Calculated properties

Calculations on Au₂P₂Se₆Tl₂ [C2/m] with r2SCAN+rVV10 yield a root-mean-square displacement of Tl along one axis at 0 K of 0.052 Å, a root-mean-square displacement of Au along one axis at 0 K of 0.043 Å, a root-mean-square displacement of P along one axis at 0 K of 0.048 Å and a root-mean-square displacement of Se along one axis at 0 K of 0.052 Å.
With DFT-r2SCAN, we obtain for Co₃Ni₅Sc₂ [P3m1] an enthalpy of formation of -0.3 eV per atom.
With DFT-HSE06, we obtain for Ba₂PdSr₃ [Immm] (biaxial ε∥ = -1.6%, (001) plane) a cell volume per atom of 51 Å³/atom.
Calculations on Ni₂Se₃ [P-31c] with r2SCAN with spin–orbit coupling yield an orbital moment μL of Se for spins parallel to the c axis of 0.003 μB.
With r2SCAN+rVV10, we obtain for AsRb₃Se₄ [Pnma] (evaluated at temperature T = 300 K) a κ_lat (a axis) of 0.36 W/(m·K), a LTC along the b-axis of 0.42 W/(m·K) and a lattice thermal conductivity along the c axis of 0.32 W/(m·K).
Calculations on FeIr₄Rh₃ [C2/m] with DFT-r2SCAN yield a net magnetization of 0.0 Bohr magnetons per atom.
Measurements on BaRu2As2 (I4/mmm) find a resistivity of 170 μΩ cm (polycrystal, 310 K, DC four-probe). Calculations on ThCr2Si2-type BaRu2As2 [I4/mmm] with DFT-r2SCAN yield an a-axis resistivity at 300 K of 25 μΩ·cm and an electrical resistivity along the c axis at 300 K of 40 μΩ·cm.
With r2SCAN+U, we obtain for CuMgO₂ [Cmmm] a calculated density of 5.28 g cm⁻³ and a ΔE vs. competing phases of 42 meV atom⁻¹.
With DFT-r2SCAN, we obtain for Ti2CBi [P63/mmc] a cell volume per atom of 16 Å³/atom.
With DFT-r2SCAN, we obtain for BaSrZnN2 [I4mm] a Fröhlich polaron constant α of conduction electrons of 2.37, a stabilisation energy of the electron polaron of 92 meV, a m*_pol (electron) of 1.2 mₑ, a Fröhlich polaron coupling constant for holes of 2.36, an E_bind of the hole polaron of 93 meV and an effective mass of the hole polaron of 1.7 mₑ.
Calculations on LiNdP4O12 [C2/c] (at 300 K) with DFT-r2SCAN yield a lattice thermal conductivity (kL) of 3.3 W/(m·K), a lattice thermal conductivity κ_pure of isotopically pure material of 3.3 W/(m·K), a lattice thermal conductivity at a grain size of 100 nm of 2.3 W/(m·K), a phonon thermal diffusivity Dph of 1.6 mm²/s, a CV per unit volume of 2.04 MJ/(m³ K) and a Cv-weighted anharmonic phonon linewidth as % of frequency of 1.7.
With DFT-r2SCAN, we obtain for GaGeRhRu [F-43m] a cell volume per atom of 14 Å³/atom.